First-principles data

r²SCAN gives tetragonal La$_{8}$PbGe$_{5}$ [I$\bar{4}$, No. 82] a net magnetization of 0.0 μB/atom. r²SCAN gives RaAg2SnS4 [I222] a net magnetization of 0.0 μB/atom. r²SCAN gives orthorhombic LaBiTeO$_{6}$ [P2$_{1}$2$_{1}$2$_{1}$, No. 19] a net magnetization of 0.0 μB/atom. r²SCAN predicts that orthorhombic PdIBr [P2$_{1}$2$_{1}$2$_{1}$, No. 19] has a net magnetization of 0.0 μB/atom. DFT-LDA predicts that inverse Heusler Fe2CoSi [F-43m] has a net magnetization of 1.2 μB/atom. In the lab, it shows a saturation moment per atom of 1.248 μB (inverse Heusler Xa (Hg2CuTi type)). r²SCAN predicts that monoclinic MgZnBe$_{2}$Se$_{4}$ [Pc, No. 7] has a net magnetization of 0.0 μB/atom. r2SCAN+rVV10 predicts that triclinic TlTcHBr$_{6}$ [P1, No. 1] has a net magnetization of 0.0 μB/atom. r²SCAN gives hexagonal Mn$_{2}$Al$_{4}$GaGe [P$\bar{6}$m2, No. 187] (1 + 1 superlattice) (remark: doubtful) a net magnetization of 0.2 μB/atom. r²SCAN gives rhombohedral CuSi$_{64}$ [R$\bar{3}$m, No. 166] a net magnetization of 0.0 μB/atom. r²SCAN gives antiperovskite Ni$_{3}$InN a net magnetization of 0.0 μB/atom. r2SCAN+rVV10 predicts that Rb2ScU2S6 [C2/m] has a net magnetization of 0.5 μB/atom. r2SCAN-L gives L10 FePt [P4/mmm] a net magnetization of 1.7 μB/atom. When FePt (P4/mmm) is measured, the net moment is 1.7 μB/atom. rMS-RPBEl predicts that cubic ScMnPd$_{4}$ [F$\bar{4}$3m, No. 216] has a net magnetization of 0.8 μB/atom. r²SCAN gives tetragonal Sc$_{3}$Rh$_{2}$ [P4/mmm, No. 123] a net magnetization of 0.2 μB/atom. r2SCAN+rVV10 gives tetragonal K$_{2}$HgTiTe$_{4}$ [I$\bar{4}$2m, No. 121] a net magnetization of 0.0 μB/atom. r2SCAN+U predicts that trigonal Ca$_{2}$MnO$_{3}$ [P$\bar{3}$m1, No. 164] has a net magnetization of 0.0 μB/atom.